r²SCANh gives lithium aluminum phosphide (LiAlP2) [C222_1] a volume per atom of 17.8 Å3/atom. vdW-DF-cx gives 3C-SiC [F-43m] a volume per atom of 10.4 Å3/atom. Experimentally, it has a volume of 10.35 Å³/atom (diffraction). r²SCAN gives LaPt2Cd2 [I4/mmm] a volume per atom of 22.0 Å3/atom. r²SCAN gives LaCuTeS [P2_1/c] a volume per atom of 23.8 Å3/atom. Experiment gives LaCuTeS (P21/c) a volume of 23.46 Å³/atom (153 K, diffraction). PBEsol predicts that AlB2-type YB2 [P6/mmm] (at 12 GPa) has a volume per atom of 11.1 Å3/atom. Experiment gives YB2 (P6/mmm) at ambient pressure a volume of 11.98 Å³/atom (diffraction). r²SCAN+rVV10 gives LiGeBr3 [P6_3] a volume per atom of 26.9 Å3/atom. r²SCAN gives Nb2HfC [P63/mmc] a volume per atom of 16.2 Å3/atom. PBEsol predicts that MgCdSe2 [R3m] has a volume per atom of 27.2 Å3/atom. r²SCAN+U predicts that schafarzikite-type NiSb2O4 has a volume per atom of 15.1 Å3/atom. Experiment gives NiSb2O4 (P42/mbc) a volume of 14.79 Å³/atom (diffraction). r²SCAN gives lithium platinum arsenide (LiPtAs) [F-43m] a volume per atom of 16.6 Å3/atom. r²SCAN+rVV10 gives cobalt fluoride (CoF2) [P-3m1] a volume per atom of 11.8 Å3/atom. As measured, CoF2 (P42/mnm) has a volume of 11.68 Å³/atom (diffraction). PBE predicts that Zn2SeTe [R3m] has a volume per atom of 26.4 Å3/atom. rev-vdW-DF2 gives lead sulfide (PbS) [Cmcm] a volume per atom of 26.1 Å3/atom. As measured, PbS (Fm-3m) has a volume of 25.86 Å³/atom (120 K, diffraction). PBEsol predicts that CaLuRh4 [F-43m] has a volume per atom of 16.9 Å3/atom. PBEsol predicts that α-MgH2 (at 2.5 GPa) has a volume per atom of 9.6 Å3/atom. When MgH2 (P42/mnm) at ambient pressure is measured, the volume is 10.27 Å³/atom (diffraction). r²SCAN predicts that mercury rhenium oxide (HgReO4) [P-1] has a volume per atom of 17.6 Å3/atom.